Calculated properties

CHGNet 0.3.0 (machine-learned potential) gives cubic Laves phase Ru2Th (biaxial ε∥ = -1%, (001) plane) a lowest optical phonon frequency at Γ (imaginary shown as negative) of -82.07 1/cm.
PBEsol predicts that antifluorite sodium selenide has a lowest optical phonon frequency at Γ (imaginary shown as negative) of 160.7 1/cm.
PBEsol gives lithium iodide (LiI) [P63mc] ([11-20], [0001] shear strain component = +4.5%) a lowest optical phonon frequency at Γ (imaginary shown as negative) of 28.97 1/cm.
Experiment gives unstrained C (Fd-3m) a thermal conductivity of 2200 W/(m K) (300 K). Experiment gives unstrained C (diamond, Fd-3m) a thermal conductivity of 1950 W/(m K) (polycrystal, 298 K, CVD, 0.5 mm thick, 30 um grains, steady-state heat flow). PBEsol gives diamond (carbon) (biaxial ε∥ = -1.6%, (001) plane) a lowest optical phonon frequency at Γ (imaginary shown as negative) of 1335 1/cm, a mean phonon thermal conductivity κph at a temperature of 300 K of 2682 W m-1 K-1, a lattice thermal conductivity perpendicular to the c axis at 300 K of 2664 W m-1 K-1, a c-axis lattice thermal conductivity at 300 K of 2717 W m-1 K-1 and a Tr(κL)/3 at 300 K with zero isotopic mass variance of 3638 W m-1 K-1.
PBEsol predicts that GaAlPSb [Pmm2] has a lowest optical phonon frequency at Γ (imaginary shown as negative) of 71.81 1/cm.
Experimentally, unstrained Hf (P63/mmc) has an electron–phonon coupling constant of 0.34 (by McMillan's formula). PBEsol gives hcp hafnium [P63/mmc] ([0001], [11-20] shear strain component = +1.5%) a lowest optical phonon frequency at Γ (imaginary shown as negative) of 77.54 1/cm, an electron-phonon coupling strength λ of 0.414 and an electron MFP at 300 K of 4.911 nm.
r2SCAN gives Al5Co [P2/m] a lowest optical phonon frequency at Γ (imaginary shown as negative) of 115.7 1/cm.
PET-OMat-S (machine-learned potential) gives ZnNiTa6 [Pm-3] a lowest optical phonon frequency at Γ (imaginary shown as negative) of 76.11 1/cm.
SevenNet-0 (machine-learned potential) gives Ti2RuHfN4 [P4mm] (remark: doubtful: it relaxed to a cell whose proportions differ from the given one's by over 8%) a lowest optical phonon frequency at Γ (imaginary shown as negative) of 45.08 1/cm.
r2SCAN predicts that TaWVRu [F-43m] has a lowest optical phonon frequency at Γ (imaginary shown as negative) of 165.5 1/cm, an electron-phonon coupling strength λ of 0.146 and an electron MFP at 300 K of 19.37 nm.
PBEsol predicts that antifluorite potassium selenide [Fm-3m] has a lowest optical phonon frequency at Γ (imaginary shown as negative) of 121.7 1/cm, a mean phonon thermal conductivity κph at a temperature of 300 K of 2.865 W m-1 K-1 and a Tr(κL)/3 at 300 K with zero isotopic mass variance of 2.898 W m-1 K-1.
r2SCAN gives CsCl-type CuPd (-2% axial strain in the [110] direction) a lowest optical phonon frequency at Γ (imaginary shown as negative) of 205.7 1/cm.